When CaAl2O4 in P63 is calculated with r2SCAN meta-GGA, the upper limit of the phonon spectrum is 926 cm^-1, the frequency of the uppermost LO branch as q → 0 is 926 cm^-1, the arithmetic mean of the phonon frequencies is 440 cm^-1, the Debye temperature from the first moment of the phonon density of states is 845 K, the maximum phonon gap is 23 cm^-1 and the zero-point energy (ZPE) is 81.9 meV atom⁻¹.
We ran r2SCAN meta-GGA on Re3As7 in Im-3m (remark: without LO-TO splitting) and found that its highest-frequency Γ mode without LO–TO splitting is 273 cm^-1.
When NdB3O6 in C2/c is calculated with GGA-PBEsol, the a is 9.738 angstrom, the cell length b is 8.033 angstrom and the unit-cell edge length c is 6.334 angstrom. In the lab, NdB3O6 (C2/c) shows a = 9.832, b = 8.093, c = 6.377 Å (single crystal, single-crystal X-ray diffraction, on the paper's own axes).
When the (001) surface plane of WLa3O7 in P21/m (a half layer of O termination above O and O, from the bulk band edges) is calculated with HSE06 hybrid DFT, the surface ionization potential (IP) is 3.48 eV.
When ferroelectric Sn2P2S6 is calculated with r²SCAN+rVV10, the modulus of rigidity is 14 GPa and the E is 35 GPa.
When NaK3SiCN4 in Cm is calculated with GGA-PBEsol, the maximum phonon frequency at Γ (simulation cell) is 1948 cm^-1.
When Ni4BP in C2/c is calculated with r2SCAN meta-GGA, the Ni-3d N(E_F) per eV per Ni atom is 0.54, the B-2p N(E_F) per eV per B atom is 0.24 and the P-3p N(E_F) per eV per P atom is 0.29.
We ran HSE06 with spin–orbit coupling on holes in α-CaGe2 and found that its thermopower S with 1e+18 carriers/cm³ at 900 K is -69 μV K⁻¹, its thermopower S with 1e+19 carriers/cm³ at 900 K is -69 μV K⁻¹ and its thermopower S with 1e+20 carriers/cm³ at 900 K is -57 μV K⁻¹.
When Mn2HgTlCl8 in P-1 is calculated with HSE06 hybrid DFT, the theoretical direct band gap is 0.53 eV and the bandgap calculated with spin–orbit coupling (SOC) is 0.47 eV.
We ran r2SCAN meta-GGA on Cs3O(NO2) in I4cm and found that its ΔE(VB1–VB2) is 0.05 eV.
We ran r²SCAN with spin–orbit coupling on SnInSbSe in R3m (remark: The undoped crystal's own electrons and holes change the coefficient by 10 μV/K or more up to 10²⁰ per cm³ at 300 K, up to 10²⁰ at 600 K and up to 10²¹ at 900 K, and the second set's often at heavier doping and lower temperature too. Those values hang on the overlap, and on giving electrons and holes the same relaxation time. r2SCAN can close a real gap. HSE06 gives these bands no gap) and found that its relaxation-time-normalized electrical conductivity of the undoped crystal at room temperature is 19 ×10¹⁸ per Ω m s, its relaxation-time-normalized electrical conductivity of the undoped crystal at 600 K is 21 ×10¹⁸ per Ω m s and its relaxation-time-normalized electrical conductivity of the undoped crystal at 900 K is 23 ×10¹⁸ per Ω m s.
We ran r2SCAN meta-GGA on a complex of Ga-site In and Ga-site Li in monoclinic Ga2O3 and found that its binding energy of the complex for In_Ga^0 + Li_Ga^0 ⇌ (In_Ga-Li_Ga)^0 (energy released on pairing) is 0.00 eV, its binding energy of the complex for In_Ga^0 + Li_Ga^-1 ⇌ (In_Ga-Li_Ga)^-1 (energy released on pairing) is 0.08 eV and its binding energy of the complex for In_Ga^0 + Li_Ga^-2 ⇌ (In_Ga-Li_Ga)^-2 (energy released on pairing) is 0.00 eV.